formula & symmetry & system & theory & remark & result & measured \\
\hline
Mg4Zn2Ga5 & P2/m & - & r²SCAN & - & ε2 at 3 eV excluding the intraband (Drude) term 9.0; ε2 at 5 eV excluding the intraband (Drude) term 2.3 & - \\
Cu2SiSeS2 & Imm2 & Se vacancy & r2SCAN with HSE06 band edges & further charges may be stable & double acceptor level (-1/-2) above Ev 0.32 eV; double acceptor level (-1/-2) below Ec 0.95 eV & - \\
monoclinic Au₂SrBa₄S₇O & Cm, no. 8 & -1.5% biaxial strain parallel to (100) & PET-MAD-S 1.6 (machine-learned potential) & - & lowest zone-centre optic mode frequency (negative when imaginary) 30.67 1/cm & - \\
monoclinic IrCuSr₃O₆ & C2/c, no. 15 & - & r²SCAN & - & √⟨u²⟩ per Cartesian component for Sr at 0 K 0.039 Å; √⟨u²⟩ per Cartesian component for Cu at 0 K 0.041 Å; √⟨u²⟩ per Cartesian component for Ir at 0 K 0.026 Å; √⟨u²⟩ per Cartesian component for O at 0 K 0.057 Å & - \\
trigonal Ag₅Ti₂C (0001) & P-3m1, no. 164 & - & r²SCAN & - & surface energy σ 0.88 J/m2 & - \\
rhombohedral Mn₅MgO₇F & R3m, no. 160 & - & r2SCAN+U & - & bulk modulus 144 GPa & - \\
rhombohedral GaCu₂RuSc₄ & R-3m, no. 166 & Ge_Ga defect, sublattice concentration 1/4 & PET-OMAD-S (machine-learned potential) & - & substitution energy E_sub -0.47 eV & - \\
rock-salt sodium fluoride & Fm-3m, no. 225 & - & PBEsol & without LO-TO splitting & maximum zone-center phonon frequency (no LO-TO splitting) 245 1/cm & highest zone-centre phonon 250.5 cm⁻¹ \\
hexagonal Al₃Au₂Y & P6/mmm, no. 191 & - & PET-OMAD-S (machine-learned potential) & - & G_VRH 54.02 GPa; polycrystalline Young's modulus (Hill) 138.7 GPa; c11 164.2 GPa; c12 62.46 GPa; c13 75.26 GPa; c33 220.1 GPa & - \\
orthorhombic ZnNiVTi₃ & Imm2, no. 44 & - & PBEsol & - & formation energy per atom -0.15 eV per atom & - \\
rhombohedral Al₈Sr₁₄Ge₃ & R-3, no. 148 & - & r²SCAN & - & electric field gradient Vzz at Ge 2.51 ×10²¹ V/m²; EFG asymmetry (Ge) 0.95; Ge NQCC (absolute value) 11.9 MHz; highest zero-field quadrupole resonance frequency of the Ge nuclei 1.83 MHz & - \\
orthorhombic tellurium dioxide & Ima2, no. 46 & - & r²SCAN & - & upper bound on the polarization switching barrier 198 meV atom⁻¹; upper limit on the depth of the polar energy well 79.9 meV atom⁻¹; nonpolar reference energy per atom above the polar state 198 meV atom⁻¹ & - \\